Calculations on rhombohedral AgScO2(11-20) covered by tetragonal NbTe4(100) with r2SCAN+rVV10 (remark: this method failed a lab check: work of separation) yield a work of separation per unit area of 0.60 J/m².

With N12, we obtain for Rb2AgAsF6 (Fm-3m) a lowest optical phonon frequency at Γ (imaginary shown as negative) of -45.58 cm⁻¹, an orientationally averaged electronic relative permittivity ε_r,∞ of 2.773, a direction-averaged n(0) of 1.665 and an optical anisotropy Δn (n_e − n_o) of 0.000.

Calculations on W2CSi (Pmn2_1) with r2SCAN+SOC yield an atomic volume of 12.9 Å3/atom.

Calculations on HgZrSe2 (R-3m) with r2SCAN+rVV10 yield a number of 5d electrons per mercury atom in filled states of 10, a normalized first moment of the occupied Hg 5d projected density of states about the VBM of -5.01 eV, a number of 4d electrons per zirconium atom in filled states of 2.7, a number of 4p electrons per selenium atom in filled states of 4.5 and a normalized first moment of the occupied Se 4p projected density of states about the VBM of -2.77 eV.

With HSE06, we obtain for AcZnAsO (P4/nmm) a calculated E_g (direct) of 1.176 eV.

With r2SCAN, we obtain for HfZr3N4 (Pm-3m) a N(E_F) with SOC of 0.32 per eV per atom and a cohesive energy including spin-orbit coupling of 7.16 eV atom⁻¹.

With HSE06, we obtain for RbCa2Br5 (Immm) a calculated E_g of 5.08 eV.

With r2SCAN+rVV10, we obtain for Y5Se5S2 (C2/m) a bulk modulus of 76 GPa.

Calculations on SrIn4Sn (P6/mmm) with r2SCAN yield a principal component of the electric field gradient at the strontium site of -1.26 ×10²¹ V/m², an asymmetry parameter of the electric field gradient at Sr of 0.00, a Sr quadrupolar coupling constant C_Q (absolute value) of 9.32 MHz, a highest nuclear quadrupole resonance frequency of strontium of 1.55 MHz, a principal component of the electric field gradient at the indium site of 3.22 ×10²¹ V/m² and an asymmetry parameter of the electric field gradient at In of 0.00.

With r2SCAN, we obtain for Sr3Ni4Al2 (C2/m) (remark: metallic, and in good metals electrons carry most of the heat) a Pugh's ratio B/G of 2.02, a longitudinal wave velocity of 4.05 km/s, a transverse speed of sound of 2.21 km/s, a v_m of 2.47 km/s, a Debye temperature of 264 K and a κ_L,min of 0.61 W m⁻¹ K⁻¹.

Calculations on tetragonal CuAl2(211) covered by rutile RuO2(100) with r2SCAN+rVV10 yield a work of separation per unit area of 4.01 J/m², a smallest cross-interface atomic separation of 1.75 angstrom and a work function of the film minus that of the substrate of 1.55 eV.

Calculations on Rb8Tl11 (R-3c) with r2SCAN yield a modulus of hydrostatic compression of 10.5 GPa.

Calculations on PdSe6Br2 (P-1) (at a temperature of 300 K) with r2SCAN+rVV10 yield a κ_L of 1.3 W m⁻¹ K⁻¹, an isotopically pure lattice thermal conductivity of 1.3 W m⁻¹ K⁻¹, a lattice thermal conductivity κ_L for 100 nm grains of 1.1 W m⁻¹ K⁻¹, a lattice heat diffusivity of 0.88 mm²/s, a C_V per unit volume of 1.48 MJ/(m³ K) and a heat-capacity-weighted anharmonic linewidth-to-frequency ratio in percent of 1.9.

With rVV10, we obtain for 2H-TaS2 (P63/mmc) (+1.5% uniaxial strain along [1-100]) (remark: without LO-TO splitting) a highest phonon wavenumber at q = 0 (without LO–TO splitting) of 382 cm⁻¹. Measurements on unstrained TaS2 (2H, P63/mmc) find a highest zone-centre phonon of 400 cm⁻¹ (Raman spectroscopy).

Calculations on NiGeAs4 (P2_1/c) with r2SCAN yield an electronic DOS at the Fermi energy of 0.25 per eV per atom.

With r2SCAN+rVV10, we obtain for C24H14F12N4O8Rh2 (P-1) a number of 2p electrons per nitrogen atom in filled states of 3.4, a normalized first moment of the occupied N 2p projected density of states about the VBM of -4.23 eV, a number of 1s electrons per hydrogen atom in filled states of 0.7, a normalized first moment of the occupied H 1s projected density of states about the VBM of -5.25 eV, a number of 2p electrons per fluorine atom in filled states of 5.2 and a normalized first moment of the occupied F 2p projected density of states about the VBM of -6.78 eV.

With r2SCAN, we obtain for Sc3ZrCu4 (P4/mmm) (remark: metallic, and in good metals electrons carry most of the heat) a Pugh's ratio B/G of 2.47, a longitudinal wave velocity of 5.18 km/s, a transverse speed of sound of 2.66 km/s, a v_m of 2.98 km/s, a Debye temperature of 344 K and a κ_L,min of 0.88 W m⁻¹ K⁻¹.

Calculations on Rb2CeAs2O6 (P-3m1) with HSE06 yield a calculated minimum vertical gap between the valence and conduction bands of 2.86 eV and a calculated band gap with SOC of 2.78 eV.

With r2SCAN, we obtain for the neutral point defect Se_P in Sc4PSe2S (P2/m) (32-atom supercell, elemental reference states) an energy of formation of 0.24 eV.

Calculations on N on C's site in C9H21P (P-1) (site 2i at 0.22 0.33 0.44) with HSE06 yield a (0/+) donor level above the valence band of 2.47 eV, a (0/+) donor level below the conduction band of 3.14 eV, a (−/0) acceptor level above the valence band of 3.05 eV and a (−/0) acceptor level below the conduction band of 2.56 eV.

Calculations on TiTaMoRu (P4mm) with SevenNet-l3i5 (machine-learned potential) yield a lowest optical phonon frequency at Γ (imaginary shown as negative) of 99.18 cm⁻¹.

With HSE06, we obtain for hcp Cd (P63/mmc) (at 3 GPa) a mean density of states in a window of roughly ±0.2 eV centred on E_F of 0.182 states/eV per atom and a mean magnitude of the group velocity on the Fermi surface of 16.49 10⁵ m/s.

Calculations on Ta2S3 (P2_1/m) with r2SCAN yield an ω_p of 2.31 eV, an rms electron group velocity at E_F of 2.77 ×10⁵ m/s, a λ × ρ_0 of 29.7 ×10⁻¹⁶ Ω m², a smallest intraband plasma frequency of 1.18 eV, a largest intraband plasma frequency of 3.22 eV and a ρλ along the most favorable axis of 17.1 ×10⁻¹⁶ Ω m².

Calculations on C40 titanium disilicide (at a temperature of 600 K) with r2SCAN yield a third-order force as a percentage of the second-order force for classical thermal displacements of 22, a % of heat-carrying phonon scattering from 4ph processes of 20 and a coherences' conductivity κ_C as a percentage of total lattice thermal conductivity of 5.

With r2SCAN, we obtain for Y2Au3Sn2 (R-3m) an Y 4d PDOS at E_F (states/eV/Y atom) of 0.57, an Au 5d PDOS at E_F (states/eV/Au atom) of 0.065, a Sn 5s PDOS at E_F (states/eV/Sn atom) of 0.030 and a Sn 5p PDOS at E_F (states/eV/Sn atom) of 0.29.

With HSE06, we obtain for interstitial Br in amorphous HfO2 (mean over sites) (remark: this method failed its lab check; a learned potential made the glass) a (0/+) donor level above the valence band of 2.45 eV, a (0/+) donor level below the conduction band of 3.16 eV, a (−/0) acceptor level above the valence band of 1.46 eV, a (−/0) acceptor level below the conduction band of 4.16 eV, a (−/+) transition level above the valence band of 1.95 eV and a (−/+) transition level below the conduction band of 3.66 eV.

Calculations on CsYGeSe3 (P21/m) with r2SCAN+rVV10 yield an energy separation ΔE to the next valence band of 0.40 eV.

Calculations on MnInCrS4 (Imma) with HSE06 yield a calculated minimum vertical gap between the valence and conduction bands of 2.25 eV.

With r2SCAN, we obtain for zinc hydrogen sulfate (P2_1/c) a high-frequency dielectric constant of 2.50, an ionic dielectric constant of 3.37, an optical index n of 1.58, an optical anisotropy Δn of 0.060, a normal-incidence reflectance below the band gap of 0.051 and an electronic part of the polarisability (α_el) of 11.5 Å³ per formula unit.

Calculations on BiInTa2O8 (P-1) with HSE06 yield a calculated minimum vertical gap between the valence and conduction bands of 4.47 eV, a calculated band gap with SOC of 4.30 eV and a calculated minimum direct band gap with spin-orbit coupling of 4.32 eV.

Calculations on n-type carriers in Sr7H12Br2 (P-6) with r2SCAN + spin-orbit coupling yield a maximum power factor divided by relaxation time at 300 K of 11 ×10¹⁰ W/(m K² s), a maximum power factor divided by relaxation time at 600 K of 27 ×10¹⁰ W/(m K² s) and a maximum power factor divided by relaxation time at 900 K of 34 ×10¹⁰ W/(m K² s).

With r2SCAN, we obtain for PtIr2O6 (P4_2/mnm) a ρ of 11.61 g/cc, an energy above the lowest-energy combination of other phases of 19 meV/atom, a cohesive energy (E_coh) of 4.93 eV atom⁻¹ and a DOS at E_F of 0.31 per eV per atom.